DFT results

Compound  Space group  Case  Method  Volume [Å³/atom]  experiment
BSi$_{2}$As  I$\bar{4}$2d  P = 4.5 GPa  vdW-DF3-opt2  15.8  -
Mn2Co3Si  P63/mmc  -  r2SCAN  12.2  -
rock salt BaO  Fm$\bar{3}$m  P = 8 GPa  AFQMC  19.5  -
C$_{8}$H$_{7}$NO$_{4}$S  P$\bar{1}$  -  r²SCAN+rVV10  9.8  volume = 10.22 Å³/atom (150 K, diffraction)
CsKAu$_{2}$Te$_{2}$  P$\bar{3}$m1  -  r²SCAN+rVV10  33.0  -
AgCu$_{4}$F$_{7}$  Imm2  -  r²SCAN+U  12.4  -
Rh$_{4}$Ni  I4/m  P = 5 GPa  SG4  12.7  -
C10H6Cl2N2S2  P-1  at 3 GPa  HSE06+D3  11.0  C10H6Cl2N2S2 (P-1) at ambient pressure: volume = 12.72 Å³/atom (153 K, diffraction)
Li$_{2}$PaSe$_{3}$  Immm  -  r2SCAN  23.3  -
rock salt ZnO  -  -1% uniaxial strain parallel to [111]  r²SCAN+D4  9.6  unstrained ZnO (P63mc): volume = 11.80 Å³/atom (diffraction)
BaZrP$_{2}$  P4/nmm  -  r2SCAN  28.8  -
ZrFe$_{5}$B$_{2}$  Immm  -  r2SCAN  11.2  -